DFT results

Ba2HfTe2S2 (space group I4/mmm, No. 139), at 300 kelvin / r2SCAN+rVV10 / lattice thermal conductivity 3.0 W/(m K) / isotopically pure lattice thermal conductivity 3.0 W/(m K) / lattice thermal conductivity in 100 nm grains 2.2 W/(m K) / lattice thermal diffusivity 2.3 mm²/s / isochoric heat capacity 1.28 MJ/(m³ K) / heat capacity weighted anharmonic linewidth percent of frequency 2.4
Pr2Rh3Si (space group R-3m, No. 166) / r2SCAN meta-GGA / interband ε2 (3 eV) 16 / interband ε2 (5 eV) 8.5
SrCuRuO5 (space group C2/c) / r2SCAN+U / states at the Fermi level 0.42 per eV per atom
Er2Mo2C3 (space group C2/m, No. 12) / r2SCAN meta-GGA / nearest neighbours (Mo–C) 2.02 Å / nearest neighbours (Er–C) 2.39 Å
SrO2 (space group Cmcm) / GAM / volume 18 Å³/atom [experiment: SrO2 (I4/mmm): volume = 13.76 Å³/atom (diffraction)]
Ti3IrPtIn3(0001) (space group P-6, No. 174), outermost layer a half layer of Ti, subsurface IrPtIn3 / r2SCAN meta-GGA / moment within spheres of topmost atoms (Ti) 0.81 μB
K2MgPuO6 (space group Fm-3m, No. 225) / r2SCAN shifted to the HSE06 gap with spin–orbit coupling / refractive index at long wavelengths 2.20 / electronic permittivity 4.84 / refractive index at 589 nm 2.47 / onset of direct absorption at 1 per μm 1.94 eV / calculated onset above band gap 0.00 eV / onset of direct absorption at 10 per μm 2.11 eV
Sn4MgSe2Te3 (space group R3m), on the lattice of Pb4MgSe2Te3 / DFT (PBEsol) / lowest optical phonon at the zone centre (negative if imaginary) 31.22 cm⁻¹